First-principles data

Cs3K3MnCl8 (space group R-3m)
functional: r²SCAN+U+rVV10
energy above hull: 59 meV/atom
density: 2.66 g/cm³

C$_8$H$_{26}$Br$_6$O$_4$S$_4$Te (space group No. 2)
functional: r²SCAN+rVV10 shifted to the HSE06 gap
refractive index at long wavelengths: 1.93
electronic permittivity: 3.73
refractive index at 589 nm: 2.04
birefringence at long wavelengths: 0.035
birefringence at 589 nm: 0.040
Abbe number: 9.7

Ni4 O8 Sr1 (space group No. 166), temperature: 300
functional: Boltzmann equation in PET-OMat, on a structure that the potential relaxed and DFT didn't
remark: without scattering by spins
mean lattice thermal conductivity at 300 K by the Boltzmann equation in a learned potential: 6.14 W/(m K)
lattice thermal conductivity in its best direction at 300 K by the Boltzmann equation in a learned potential: 7.30 W/(m K)
lattice thermal conductivity in its worst direction at 300 K by the Boltzmann equation in a learned potential: 3.82 W/(m K)
ratio of the best direction's lattice thermal conductivity to the worst's at 300 K by the Boltzmann equation in a learned potential: 1.91
mean lattice thermal conductivity with one isotope of each element at 300 K by the Boltzmann equation in a learned potential: 6.23 W/(m K)
lattice thermal conductivity along a at 300 K by the Boltzmann equation in a learned potential: 7.30 W/(m K)

Ga1 Ge1 N1 Sr2 (space group No. 11)
functional: DFT-r2SCAN
distance to the next valence band: 0.52 eV

C$_{11}$H$_9$BrCl$_2$O$_2$ (space group No. 2)
functional: r²SCAN+rVV10 shifted to the HSE06 gap
onset of direct absorption at 1 per μm: 3.56 eV
calculated onset above band gap: 0.03 eV
onset of direct absorption at 10 per μm: 3.56 eV
direct absorption at 589 nm: 0.00 per μm
efficiency of an ideal solar cell 0.5 μm thick by direct absorption: 1.0 %

Co3 Ni3 Pt1(0001) slab (space group No. 176), d$_{slab}$ = 6.1 Å
functional: r²SCAN+rVV10
work function: 5.10 eV

K0.5Na0.5NbO3/SrHf0.5Ge0.5O3 on KTa0.25Sb0.75O3(001)
functional: a dielectric-dependent hybrid with spin–orbit coupling
remark: this method failed a lab check: barrier for electrons
electron barrier from the first layer into the second: 3.657 eV

N3 Y1 Zn3 (space group No. 194)
functional: DFT-r2SCAN
lattice constant a: 3.400 Å
lattice constant c: 17.22 Å

HfAu (space group P4/nmm)
functional: BLYP
volume: 20.6 Å³ per atom

ordered Ga$_{0.875}$Al$_{0.125}$P (space group No. 216), Fe on the Al site (FeAl)
functional: r²SCAN, against HSE06's band edges
defect's acceptor level, above the valence-band top: 1.02 eV
defect's deepest level, from the nearer band edge: 1.02 eV

Ca1 O6 Pb2 Sr1 (space group No. 146)
functional: DFT-HSE06
calculated least direct gap: 3.09 eV
density: 7.06 g/cm³
energy above competing phases: 11 meV/atom

Al1 Ga1 Sr1 Te4 (space group No. 125), mobile holes (h⁺)
functional: HSE06 with spin–orbit coupling
Seebeck coefficient at 600 K (doping 1e+18 per cm³): 585 μV/K
Seebeck coefficient at 600 K (doping 1e+19 per cm³): 389 μV/K
Seebeck coefficient at 600 K (doping 1e+20 per cm³): 207 μV/K
Seebeck coefficient at 600 K (doping 1e+21 per cm³): 76 μV/K

stannite Cu2CdGeSe4 (space group I-42m), (100) surface, 11.5 Å film
functional: DFT-r2SCAN
calculated band gap: 0.90 eV
expt.: bulk Cu2CdGeSe4 (I-42m): band gap = 1.29 eV (300 K)

Ni5 Zr1 (space group No. 65), constrained to the TiNi$_5$ lattice
functional: DFT-r2SCAN
mean distance to the nearest neighbour: 2.427 Å
mean distance from the Zr site to its 12 nearest neighbours: 2.537 Å

O6 Pd1 Sr2 Ti1 (space group No. 14)
functional: DFT-r2SCAN
field gradient Vzz (Sr): -2.65 ×10²¹ V/m²
field gradient's asymmetry (Sr): 0.40
quadrupole coupling size (Sr): 19.5 MHz
highest NQR line (Sr): 3.21 MHz
field gradient Vzz (Ti): 0.26 ×10²¹ V/m²
field gradient's asymmetry (Ti): 0.61

Ga1 Hf2 Sb3 (space group No. 115), P = 6 GPa
functional: HISS
lowest optical phonon at the zone centre (negative if imaginary): 87.34 cm⁻¹

2D heterostructure HfSe$_2$/MoTe$_2$
functional: HSE06 with r²SCAN's spin-orbit shift
calculated lower sheet's gap: 1.37 eV
calculated upper sheet's gap: 1.13 eV

Be1 Hg3 Te4 (space group No. 121)
functional: r²SCAN+rVV10
percent change of axes for 1 percent of volume (a): 0.33
percent change of axes for 1 percent of volume (c): 0.34

Co3 Ga1 Mn2 (space group No. 164)
functional: DFT-r2SCAN
percent change of axes for 1 percent of volume (a): 0.33
percent change of axes for 1 percent of volume (c): 0.34

alpha-alumina (space group No. 167), Ga on the Al site next to a missing O atom (GaAl–VO)
functional: DFT-r2SCAN
remark: some electrons of Ga_Al(-2) may be the host's own
binding energy (positive if they attract) (Ga_Al(-2) + v_O(0) → Ga_Al–v_O(-2)): 1.86 eV

Y8BTe4Se3 (space group R-3m)
functional: r²SCAN+rVV10
colour CIELAB (L*): 58
colour CIELAB (a*): 10
colour CIELAB (b*): 5
colour CIELAB (C*): 11

Cs2 Cu1 F10 H4 (space group No. 14)
functional: DFT-r2SCAN
field gradient Vzz (Cs): 4.48 ×10²¹ V/m²
field gradient's asymmetry (Cs): 0.40
quadrupole coupling size (Cs): 0.372 MHz
highest NQR line (Cs): 0.078 MHz
field gradient Vzz (Cu): 11.1 ×10²¹ V/m²
field gradient's asymmetry (Cu): 0.88

lithium orthogermanate (Li$_4$GeO$_4$) (space group No. 63)
functional: DFT-r2SCAN
formation energy: -2.15 eV per atom

Fe2CrAl (space group P4/mmm)
functional: DFT-r2SCAN
electrons per atom (filled shells, Fe 3d): 6.8
band centre from the Fermi level (filled shells, Fe 3d): -2.63 eV
electrons per atom (filled shells, Cr 3d): 5.2
band centre from the Fermi level (filled shells, Cr 3d): -2.13 eV
electrons per atom (filled shells, Al 3p): 2.5
band centre from the Fermi level (filled shells, Al 3p): -3.89 eV

CaHCl(001) (P4/nmm) deposited on MnO(100) (Fm$\bar{3}$m)
functional: r²SCAN+rVV10
work of separation: 0.35 J/m²
shortest distance across: 2.90 Å
interface dipole: -0.26 eV

cobalt distannide (CoSn$_2$) (space group No. 140)
functional: DFT-r2SCAN
highest phonon frequency: 225 cm-1
mean phonon frequency: 131 cm-1
Debye temperature of the mean phonon frequency: 252 K
widest phonon gap: 0 cm-1
zero point energy: 24.4 meV/atom
isochoric specific heat at 298 K: 0.244 J/(g K)

C12H15ClN2OS (space group P-1)
functional: DFT-HSE06
calculated least direct gap: 4.39 eV
calculated band gap with spin-orbit coupling: 4.36 eV

Fm-3m PbSe(100) on P-4m2 InGaAs2(100) [zincblende (110)]
functional: r²SCAN+rVV10
work of separation: 0.41 J/m²
shortest distance across: 2.85 Å
interface dipole: -0.45 eV

Al2 As7 B3 Ga2 (space group No. 119)
functional: DFT (LDA)
remark: doubtful: it includes the strain energy of another functional's geometry
formation energy: -0.08 eV per atom

Au6 Li1 Mg8 (space group No. 148)
functional: DFT-r2SCAN
volume: 19.7 Å³ per atom

Fe3 In1 O6 (space group No. 206)
functional: r²SCAN+U
density: 5.66 g/cm³
energy above competing phases: 55 meV/atom

B3 Ir7 Zn5 (space group No. 51)
functional: DFT-r2SCAN
states at Fermi level with spin-orbit coupling: 0.29 per eV per atom
cohesive energy with spin-orbit coupling: 5.01 eV/atom